Calculated properties

compound & symmetry & system & theory & result & expt. \\
\hline
Na4CeO4 & C2/m & - & HSE & calculated least direct gap 3.83 eV; calculated band gap with spin-orbit coupling 3.76 eV & - \\
Au1 Sc5 & #12 & - & r²SCAN & magnetisation 0.15 T; spin polarisation at Fermi level 33 % & - \\
Cu1 Ga1 & #164 & - & r²SCAN & calculated band gap 0.00 eV & - \\
ScNiIr & Imma & - & r²SCAN & bulk modulus 198 GPa & - \\
Pd2SnGe & P21/c & - & r²SCAN & states at the Fermi level 0.30 per eV per atom & - \\
I5 In4 Na1 & #166 & +1.2% (0001) biaxial strain & r²SCAN+rVV10 & volume 39.5 Å³ per atom & - \\
CuSb6O8(SO4)2 & P-1 & - & r²SCAN+U+rVV10 & exfoliation energy 34.5 meV/Å² & - \\
Al1 Ba1 Ge1 H1 & #156 & under uniaxial strain of +1.5% in the [0001] direction & LDA & volume 20.3 Å³ per atom & unstrained Al1 Ba1 Ge1 H1 (P3m1): volume = 21.32 Å³/atom (300 K, diffraction) \\
CuTe2 & Pa-3 & - & r²SCAN & shear modulus 22.4 GPa; Young's modulus 59.0 GPa; Poisson ratio 0.32; density 7.24 g/cm³; hydrostatic bulk modulus 54.7 GPa; universal anisotropy index 0.27 & - \\
6H-SiC & P63mc & interstitial C, in the growth that favours it most & r²SCAN with HSE06 band edges & formation energy with Fermi level at valence band top (charge +4) 4.19 eV; formation energy with Fermi level at valence band top (charge +3) 4.42 eV; formation energy with Fermi level at valence band top (charge +1) 4.77 eV; formation energy with Fermi level at valence band top (charge -1) 9.15 eV; formation energy with Fermi level at valence band top (charge -2) 12.15 eV & - \\
C2 In1 Zn1 Zr4 & #187 & $\mathrm{Ga_{Zn}}$ center, 1 of 4 replaced & HISS & density of states within about 0.4 eV of the Fermi level 0.362 states/eV per atom & - \\
O5 Sc2 Sr2 & #123 & under uniaxial strain of -1% in the [100] direction & HSE & calculated smallest direct gap 3.502 eV; energy relative to the unstrained cell 0.046 meV/atom; uniaxial stress, positive in tension -0.096 GPa & - \\
RbAgIBr6 & Imm2 & - & r²SCAN+rVV10 & net magnetic moment 0.00 μB per atom & - \\
O8 Si1 Zr3 & #121 & n-type conduction & r²SCAN + spin-orbit coupling & highest power factor over relaxation time (300 K) 20 ×10¹⁰ W/(m K² s); highest power factor over relaxation time (600 K) 28 ×10¹⁰ W/(m K² s); highest power factor over relaxation time (900 K) 31 ×10¹⁰ W/(m K² s) & - \\
Bi1 F1 O3 Te1 & #29 & - & r²SCAN shifted to the HSE06 gap + spin-orbit coupling & refractive index at long wavelengths 2.17; electronic permittivity 4.69; refractive index at 589 nm 2.24; birefringence at long wavelengths 0.085; birefringence at 589 nm 0.098; Abbe number 20 & - \\
C$_{26}$H$_{32}$N$_2$O$_{13}$ & #5 & - & r²SCAN+rVV10 & formation energy -0.42 eV per atom & - \\